Simulation summary

BaZn2Sb2 (space group Pnma, no. 62) / r²SCAN+rVV10 / rms displacement u_rms of Ba along [100] at T = 298 K: 0.137 Å / rms vibrational amplitude of Ba in the b direction at 298 K: 0.111 Å / root-mean-square displacement of barium along the c axis at 298 K: 0.114 Å / rms displacement u_rms of Zn along [100] at T = 298 K: 0.127 Å / rms vibrational amplitude of Zn in the b direction at 298 K: 0.123 Å / root-mean-square displacement of zinc along the c axis at 298 K: 0.120 Å
Hf3ScTa4Ga4 (space group I4mm, no. 107) / PET-OMat-S (machine-learned potential) / highest Gamma-point phonon wavenumber of the calculated cell: 228.1 cm⁻¹ / mixing enthalpy with respect to P4/nmm ScTaGa and P4/nmm HfTaGa: 4.484 meV per atom
NbCo2Cu (space group Fm-3m, no. 225), -0.75% (001) biaxial strain / mBEEF / density of states within about 0.2 eV of the Fermi energy: 0.321 states/eV per atom / Fermi-surface average of vF: 3.265 10⁵ m/s / E_strained − E_unstrained: 0.466 meV per atom / mean in-plane normal stress in the tension-positive convention: -0.698 GPa
AgGaSnSe4 (space group I-4, no. 82) / r²SCAN+rVV10 and r²SCAN (remark: signs depend on the cell's orientation) / piezoelectric modulus e14: 0.17 C/m2 / piezoelectric modulus e15: 0.01 C/m2 / piezoelectric modulus e31: 0.09 C/m2 / piezoelectric modulus e36: 0.20 C/m2
ordered HfS0.25Se1.75 (space group Pm, no. 6) / r²SCAN+D3(BJ) / lattice parameter a: 6.478 Å / lattice constant b: 3.741 Å / unit-cell parameter c: 12.35 Å
HfZr2Pd5 (space group Pbam, no. 55) / DFT (r2SCAN) / hafnium electric field gradient (Vzz): -16.7 ×10²¹ V/m² / EFG asymmetry parameter η at the Hf site: 0.66 / magnitude of the Hf quadrupole coupling constant: 1364 MHz / highest nuclear quadrupole resonance frequency of hafnium: 279 MHz / zirconium electric field gradient (Vzz): 3.40 ×10²¹ V/m² / EFG asymmetry parameter η at the Zr site: 0.07
Li4SnSiO6 (space group C2) / DFT (r2SCAN) / mean atomic volume: 8.8 Å3/atom
Tl3InAt4 (space group I4/mmm, no. 139) / r²SCAN+rVV10 / mean atomic volume: 43.6 Å3/atom
Y3Ag3TiSe8 (space group R-3m, no. 166) / r²SCAN+rVV10 / enthalpy of formation: -1.33 eV/atom
InSbSe3 (space group P321) / vdW-DF-cx / enthalpy of formation: -0.36 eV/atom
epsilon1-copper germanide (space group Pmmn, no. 59), dilute solid solution of iridium / DFT (r2SCAN) (remark: it replaces Cu) / ΔH_soln (at solute saturation): 0.69 eV / volume difference relative to the pure host: 3.4 Å³ per solute atom
WC-type tantalum arsenide / DFT (r2SCAN) / tantalum electric field gradient (Vzz): -1.67 ×10²¹ V/m² / EFG asymmetry parameter η at the Ta site: 0.00 / magnitude of the Ta quadrupole coupling constant: 128 MHz / highest nuclear quadrupole resonance frequency of tantalum: 27.4 MHz / arsenic electric field gradient (Vzz): -0.40 ×10²¹ V/m² / EFG asymmetry parameter η at the As site: 0.00; vs expt.: TaAs (I41md): field gradient asymmetry 0.558 (for Ta, at the Ta site, at 4.2 K, by nuclear quadrupole resonance, on powdered single crystals)
Nb2Cr2C3 (0001) (space group R-3m, no. 166) / DFT (r2SCAN) (remark: on (0001), with the saddle 0.04 eV below the gas) / DFT-r2SCAN reaction barrier for H2O dissociation starting from the free molecule and clean surface: 0.00 eV
Na2TlPuI6 (space group R3, no. 146) / r²SCAN+U / E_above_hull: 17 meV per atom / ρ_calc: 4.89 g/cm^3
AlGa3TiO8 (space group Cm, no. 8), 15 GPa / DFT (r2SCAN) / mean atomic volume: 9.9 Å3/atom
In2GaAl3P6 (space group P3m1) / PET-OMat-S (machine-learned potential) / mean atomic volume: 22.6 Å3/atom
Pt3GeS4 (space group Pmm2, no. 25), keeping the Ni3GeS4 lattice / r²SCAN+rVV10 / density of states within about 0.2 eV of the Fermi energy: 0.417 states/eV per atom
Cu4Ni2Sn3Sb3 (space group R32), +1% biaxial strain in the (11-20) plane / DFT (LDA) / density of states within about 0.4 eV of the Fermi energy: 0.398 states/eV per atom / E_strained − E_unstrained: 1.978 meV per atom / mean in-plane normal stress in the tension-positive convention: 1.577 GPa
LiCa2Br5 (space group Cmcm, no. 63) / r²SCAN+rVV10 / electron DOS mass mde: 1.6 m_e / effective density of states in the conduction band at 300 K: 5.2e+19 cm⁻³ / ΔE to next CB: 0.00 eV / hole effective mass: 1.4 m_e / valence-band density-of-states effective mass: 2.9 m_e / Nv at 300 K: 1.2e+20 cm⁻³
La8IrSe4S3 (space group R-3m, no. 166) / r²SCAN+rVV10 / mean imaginary part of the interband dielectric function from 800 to 2500 nm: 25
RhPdZnSn (space group F-43m, no. 216) / DFT (r2SCAN) / Rh-4d N(EF) per eV per Rh atom: 0.82 / Pd-4d N(EF) per eV per Pd atom: 0.31 / Zn-3d N(EF) per eV per Zn atom: 0.008 / Sn-5s N(EF) per eV per Sn atom: 0.065 / Sn-5p N(EF) per eV per Sn atom: 0.50
Li2Nd2Si3 (space group Cmcm, no. 63) / DFT (r2SCAN) / mean atomic volume: 19.9 Å3/atom
C20H24Cd2Cl4N2O4 (space group P-1, no. 2) / r²SCAN+rVV10 / effective hole mass along a direction 14 degrees from the crystallographic b axis: 2.4 m_e / valence-band hole effective mass at an angle of 5° to a: 15 m_e
Sm3WO6(BO3) (space group P63, no. 173) / hybrid DFT (HSE06) / high-frequency dielectric constant ε∞: 3.93 / index of refraction (n): 1.98 / birefringence: 0.020 / electronic zero-frequency reflectivity R(0): 0.108 / electronic polarisability: 20.6 Å³ per formula unit